Calculated properties

Q: What does DFT (PBEsol) give for Al<sub>2</sub>Ga<sub>2</sub>Se<sub>3</sub>STe<sub>2</sub> in Cm, monoclinic ((1+1) SL)?
A: The volume per atom is 27.3 Å³/atom.

Q: What does r2SCAN meta-GGA give for CoIrAs<sub>6</sub> in C2/m, monoclinic?
A: The volume per atom is 18.3 Å³/atom.

Q: What does r2SCANh give for tetragonal AgGaS<sub>2</sub>?
A: The volume per atom is 21.5 Å³/atom.
As measured, AgGaS2 (I-42d) has a volume of 21.30 Å³/atom (diffraction).

Task: estimate the r2SCAN meta-GGA result for Ca<sub>2</sub>SnSe<sub>3</sub> in P-3m1, trigonal.
Answer: volume per atom 26.9 Å³/atom

Task: estimate the PET-OMat-S (machine-learned potential) result for Ti<sub>2</sub>PdAg in Fm-3m, cubic.
Answer: volume per atom 16.8 Å³/atom

Task: estimate the r2SCAN+rVV10 result for ordered AlSb<sub>0.75</sub>As<sub>0.25</sub> in Pmn2<sub>1</sub>, orthorhombic.
Answer: volume per atom 27.4 Å³/atom

Q: What does r2SCAN meta-GGA give for Sn in P6/mmm, hexagonal?
A: The volume per atom is 27.5 Å³/atom.
Experimentally, Sn (I41/amd) has a volume of 27.05 Å³/atom (diffraction).

Q: What does r2SCAN meta-GGA give for gamma-Ga?
A: The volume per atom is 18.2 Å³/atom.
When Ga (Cmcm) is measured, the volume is 18.63 Å³/atom (220 K, diffraction).

Q: What does r2SCAN meta-GGA give for Ti<sub>8</sub>Pt in I4/mmm, tetragonal?
A: The volume per atom is 16.6 Å³/atom.

Task: estimate the HSE06 hybrid DFT result for H<sub>4</sub>NCl phase III.
Answer: volume per atom 9.5 Å³/atom

Task: estimate the PET-OMAD-S (machine-learned potential) result for Pd<sub>8</sub>Ga<sub>6</sub>SnGe in R3, rhombohedral.
Answer: volume per atom 15.0 Å³/atom

Task: estimate the MS0 result for Ba<sub>2</sub>SiO<sub>4</sub> in Fddd, orthorhombic.
Answer: volume per atom 17.5 Å³/atom
In the lab, Ba2SiO4 (Pnma) shows a volume of 15.84 Å³/atom (diffraction).